DFT results

According to DFT-r2SCAN, double perovskite Sr<sub>2</sub>ScTaO<sub>6</sub> (space group P2<sub>1</sub>/c) (at 300 K) has a κ<sub>ph</sub> of 3.4 W/m·K, a κ<sub>lat</sub> without phonon-isotope scattering of 3.4 W/m·K, a lattice thermal conductivity κ<sub>L</sub> for 100 nm grains of 2.7 W/m·K, a lattice thermal diffusivity α<sub>L</sub> of 1.3 mm²/s, a constant-volume volumetric heat capacity ρc_v of 2.55 MJ/(m³ K) and an anharmonic phonon linewidth as a percentage of phonon frequency (weighted by heat capacity) of 2.9. According to r²SCAN+rVV10, BeCdSn<sub>2</sub>As<sub>4</sub> (space group I-4) (at 300 K) has a κ<sub>ph</sub> of 12 W/m·K, a κ<sub>lat</sub> without phonon-isotope scattering of 13 W/m·K, a lattice thermal conductivity κ<sub>L</sub> for 100 nm grains of 4.8 W/m·K, a lattice thermal diffusivity α<sub>L</sub> of 7.9 mm²/s, a constant-volume volumetric heat capacity ρc_v of 1.53 MJ/(m³ K) and an anharmonic phonon linewidth as a percentage of phonon frequency (weighted by heat capacity) of 0.55. At the r²SCAN+rVV10 level, YAgTe2 (space group P3m1) (at 300 K) shows a κ<sub>ph</sub> of 0.93 W/m·K, a κ<sub>lat</sub> without phonon-isotope scattering of 0.94 W/m·K, a lattice thermal conductivity κ<sub>L</sub> for 100 nm grains of 0.68 W/m·K, a lattice thermal diffusivity α<sub>L</sub> of 0.72 mm²/s, a constant-volume volumetric heat capacity ρc_v of 1.29 MJ/(m³ K) and an anharmonic phonon linewidth as a percentage of phonon frequency (weighted by heat capacity) of 6.0. According to r²SCAN+U, Ni(VO)<sub>2</sub>(PO<sub>4</sub>)<sub>2</sub>·4H<sub>2</sub>O (space group I4/m) (at 300 K) has a c-axis lattice thermal conductivity of 4.1 W/m·K. According to DFT-r2SCAN, Ti<sub>4</sub>GeSi<sub>7</sub> (space group I2<sub>1</sub>2<sub>1</sub>2<sub>1</sub>) (at 600 K) (remark: metallic, and in good metals electrons carry most of the heat; by r2SCAN, their part is 52 W/(m K) at 300 K; the lattice part leaves out scattering by electrons, so may be too high) has a phonon thermal conductivity along the a axis of 5.3 W/m·K, a LTC along the b-axis of 7.2 W/m·K and a c-axis lattice thermal conductivity of 5.0 W/m·K. At the DFT-r2SCAN level, La<sub>2</sub>SiO<sub>4</sub>Se (space group Pbcm) (at 600 K) shows a κ<sub>ph</sub> of 1.3 W/m·K, a κ<sub>lat</sub> without phonon-isotope scattering of 1.3 W/m·K, a lattice thermal conductivity κ<sub>L</sub> for 100 nm grains of 1.2 W/m·K, a lattice thermal diffusivity α<sub>L</sub> of 0.55 mm²/s, a constant-volume volumetric heat capacity ρc_v of 2.34 MJ/(m³ K) and an anharmonic phonon linewidth as a percentage of phonon frequency (weighted by heat capacity) of 3.8. At the DFT-r2SCAN level, SrMn2AsP (space group I4mm) (at 600 K) shows a κ<sub>ph</sub> of 1.7 W/m·K, a κ<sub>lat</sub> without phonon-isotope scattering of 1.7 W/m·K, a lattice thermal conductivity κ<sub>L</sub> for 100 nm grains of 1.4 W/m·K, a lattice thermal diffusivity α<sub>L</sub> of 0.87 mm²/s, a constant-volume volumetric heat capacity ρc_v of 1.96 MJ/(m³ K) and an anharmonic phonon linewidth as a percentage of phonon frequency (weighted by heat capacity) of 3.4. According to DFT-r2SCAN, BaPtV<sub>2</sub>O<sub>8</sub> (space group P-3) (at 600 K) has a phonon thermal conductivity along the a axis of 1.5 W/m·K, a LTC along the b-axis of 1.5 W/m·K and a c-axis lattice thermal conductivity of 1.2 W/m·K. According to DFT-r2SCAN, La3AgSnS7 (space group P63) (at 600 K) has a phonon thermal conductivity along the a axis of 0.76 W/m·K, a LTC along the b-axis of 0.76 W/m·K and a c-axis lattice thermal conductivity of 1.2 W/m·K. At the DFT-r2SCAN level, RuIn<sub>3</sub> (space group P4<sub>2</sub>/mnm) (at 300 K) shows a phonon thermal conductivity along the a axis of 4.0 W/m·K, a LTC along the b-axis of 4.0 W/m·K and a c-axis lattice thermal conductivity of 3.4 W/m·K. In experiments on it, the thermal conductivity is 2 W/(m K) (polycrystal, 290 K, steady state). According to r²SCAN+rVV10, Cu2Ga2Te3S (space group C2) (at 600 K) has a κ<sub>ph</sub> of 3.6 W/m·K, a κ<sub>lat</sub> without phonon-isotope scattering of 3.6 W/m·K, a lattice thermal conductivity κ<sub>L</sub> for 100 nm grains of 2.2 W/m·K, a lattice thermal diffusivity α<sub>L</sub> of 2.1 mm²/s, a constant-volume volumetric heat capacity ρc_v of 1.66 MJ/(m³ K) and an anharmonic phonon linewidth as a percentage of phonon frequency (weighted by heat capacity) of 3.8. According to DFT-r2SCAN, MgZn<sub>3</sub>S<sub>4</sub> (space group I-42m) (at 600 K) has a κ<sub>ph</sub> of 8.2 W/m·K, a κ<sub>lat</sub> without phonon-isotope scattering of 8.3 W/m·K, a lattice thermal conductivity κ<sub>L</sub> for 100 nm grains of 3.9 W/m·K, a lattice thermal diffusivity α<sub>L</sub> of 4.1 mm²/s, a constant-volume volumetric heat capacity ρc_v of 1.98 MJ/(m³ K) and an anharmonic phonon linewidth as a percentage of phonon frequency (weighted by heat capacity) of 3.2. According to DFT-r2SCAN, MgP<sub>2</sub> (space group Pna2<sub>1</sub>) (at 600 K) has a κ<sub>ph</sub> of 5.6 W/m·K, a κ<sub>lat</sub> without phonon-isotope scattering of 5.6 W/m·K, a lattice thermal conductivity κ<sub>L</sub> for 100 nm grains of 3.4 W/m·K, a lattice thermal diffusivity α<sub>L</sub> of 3.3 mm²/s, a constant-volume volumetric heat capacity ρc_v of 1.72 MJ/(m³ K) and an anharmonic phonon linewidth as a percentage of phonon frequency (weighted by heat capacity) of 2.4. According to r²SCAN+U+rVV10, Ti<sub>3</sub>SeCl<sub>7</sub> (space group P3) (at 600 K) has a phonon thermal conductivity along the a axis of 2.0 W/m·K, a LTC along the b-axis of 2.0 W/m·K and a c-axis lattice thermal conductivity of 0.52 W/m·K. According to r²SCAN+rVV10, Pt2SnO6 (space group C2/m) (at 600 K) has a phonon thermal conductivity along the a axis of 18 W/m·K, a LTC along the b-axis of 44 W/m·K and a c-axis lattice thermal conductivity of 15 W/m·K. At the DFT-r2SCAN level, BeGeN2 (space group I-42d) (at 600 K) shows a κ<sub>ph</sub> of 31 W/m·K, a κ<sub>lat</sub> without phonon-isotope scattering of 33 W/m·K, a lattice thermal conductivity κ<sub>L</sub> for 100 nm grains of 17 W/m·K, a lattice thermal diffusivity α<sub>L</sub> of 7.9 mm²/s, a constant-volume volumetric heat capacity ρc_v of 3.86 MJ/(m³ K) and an anharmonic phonon linewidth as a percentage of phonon frequency (weighted by heat capacity) of 0.69.